Computed values

r²SCAN+rVV10 run on AgMn2InTe4 in I-42m finished: average volume per atom = 32 A^3/atom
DFT-r2SCAN run on α-Ca3N2 finished: average volume per atom = 19 A^3/atom
DFT (LDA) run on CsNaPo in P4/nmm finished: average volume per atom = 39 A^3/atom
r²SCAN+rVV10 run on ThH2Cl2 in R-3m, #166 finished: average volume per atom = 19 A^3/atom
DFT (LDA) run on Rh2AlIn in Fm-3m, 1 + 1 superlattice finished: average volume per atom = 14 A^3/atom
DFT-PBEsol run on Ta4Mo3 in C2/m, #12, +1% biaxial strain in the (001) plane finished: average volume per atom = 17 A^3/atom
DFT-PBEsol run on RuPdZnGa in F-43m, #216 finished: average volume per atom = 13 A^3/atom
BLYP run on Mg5Zn in Amm2, #38 finished: average volume per atom = 22 A^3/atom
DFT-r2SCAN run on Mg4Ag4Zn3 in I4/mmm, #139 finished: average volume per atom = 17 A^3/atom
SOGGA run on CdZn4Se4Te in R3m, -0.8% biaxial strain in the (11-20) plane finished: average volume per atom = 24 A^3/atom
r²SCAN+D3(BJ) run on Hf2ZrS4Se2 in C2, #5 finished: average volume per atom = 24 A^3/atom
DFT-r2SCAN run on TlCuTiS3 in Cmcm finished: average volume per atom = 20 A^3/atom
DFT-r2SCAN run on SrSc2O2 in P4/mmm, #123 finished: average volume per atom = 23 A^3/atom
HSEsol run on InAsS4 in I-4, #82 finished: average volume per atom = 25 A^3/atom
DFT-r2SCAN run on MgSnS2 in Pmm2, #25 finished: average volume per atom = 22 A^3/atom
DFT-r2SCAN run on Be3ZnGe4As8 in P-4 finished: average volume per atom = 20 A^3/atom
DFT-PBEsol run on Bi2Se3 in R-3m finished: average volume per atom = 26 A^3/atom; vs expt.: volume 28.38 Å³/atom (diffraction)
r²SCAN+rVV10 run on KCdCl3 in R-3, #148 finished: average volume per atom = 28 A^3/atom
DFT-r2SCAN run on Ba5Ga6F2 in P-3c1, #165 finished: average volume per atom = 29 A^3/atom
r²SCAN+rVV10 run on Sr4Nb3O10 in P21/c, #14 finished: average volume per atom = 14 A^3/atom
DFT-r2SCAN run on Zr3BS2 in C2/m, #12 finished: average volume per atom = 17 A^3/atom
DFT-r2SCAN run on SrCaCd2O4 in Cmmm, #65 finished: average volume per atom = 14 A^3/atom
r²SCAN+D3(BJ) run on α-oxygen (O) finished: average volume per atom = 16 A^3/atom
DFT-r2SCAN run on La2Zn4GaGe3 in P-4m2, #115 finished: average volume per atom = 20 A^3/atom
PET-MAD-S 1.6 (machine-learned potential) run on KAsF4 in C2, #5 finished: average volume per atom = 17 A^3/atom
DFT-r2SCAN run on La2Pd4AlSn3 in P-4m2, #115 finished: average volume per atom = 22 A^3/atom
r²SCAN+rVV10 run on CsSmMgCl6 in P312, #149 finished: average volume per atom = 34 A^3/atom
r²SCAN+rVV10 run on Fr3InSb2 in Ibam, #72 finished: average volume per atom = 48 A^3/atom
DFT-PBEsol run on ZnTaVO6 in P1 finished: average volume per atom = 14 A^3/atom
DFT (LDA) run on ZrMnGe in I4/mmm, #139, +0.75% uniaxial strain along [001] (remark: doubtful) finished: average volume per atom = 15 A^3/atom
PET-MAD-S 1.6 (machine-learned potential) run on Li2LaYCu4P4 in P-3m1, #164, 2 + 2 superlattice finished: average volume per atom = 16 A^3/atom
PET-OMat-S+D3(BJ) (machine-learned potential) run on C17H22B10 in P-1, #2, at 2 GPa finished: average volume per atom = 8 A^3/atom; vs expt.: C17H22B10 (P-1) at ambient pressure: volume 9.63 Å³/atom (293 K, diffraction)